DFT results

Pt2YB [P6_222]
functional: r²SCAN
share of sunlight that a flat surface absorbs: 47 %
plasmonic quality −ε1/ε2 at 633 nm: 0.00
reflectance at 633 nm: 51 %
transmittance of daylight through a film 10 nm thick: 26 %

CuHgSBr [Pbam]
functional: r²SCAN
computed band gap: 0.6 eV

MoCsP2S7 [C2]
functional: r²SCAN
density: 2.89 g/cm³
energy above competing phases: 65 meV/atom
cohesive energy: 3.72 eV/atom

Heusler Au2ZrIn [Fm-3m]
functional: r2SCAN+rVV10
density: 13.02 g/cm³
energy above competing phases: 16 meV/atom
cohesive energy: 4.59 eV/atom
states at Fermi level: 0.30 per eV per atom

Mn2Cu3Ag3O10 [P-1]
functional: r2SCAN+U
density: 5.78 g/cm³
energy above competing phases: 42 meV/atom

inverse perovskite InSc3N
functional: GGA-PBEsol
density of states within about 0.2 eV of the Fermi level: 0.460 states/eV per atom
Drude plasma energy (mean over directions): 2.963 eV
resistivity times mean free path, ρλ (mean over directions): 19.89 10⁻¹⁶ Ω m²

NiV6Si [Pm-3]
functional: PW91
density of states within about 0.2 eV of the Fermi level: 1.779 states/eV per atom
largest spin moment on one atom: 0.002 μB

FeV3 [Pm-3n]
functional: r²SCAN
formation energy: -0.1 eV per atom

wurtzite cadmium(II) sulfide, P = 4.5 GPa
functional: LDA
volume: 22 Å³ per atom
experiment: CdS (P63mc) at ambient pressure: volume = 25.12 Å³/atom (diffraction)

calcite calcium carbonate [R-3c], (0001) plane strained biaxially by +1.6%
functional: HSE06@PBE
computed smallest direct gap: 7.415 eV

HfNi2Si2 [I4/mmm], Pt substituting for Ni, 1 in 10
functional: PW91
remark: doubtful: it includes the strain energy of another functional's geometry
substitution energy: 0.0 eV

MgZn3S4 [I-42m]
functional: PET-MAD-S 1.6 (machine-learned potential)
formation energy: -1.2 eV per atom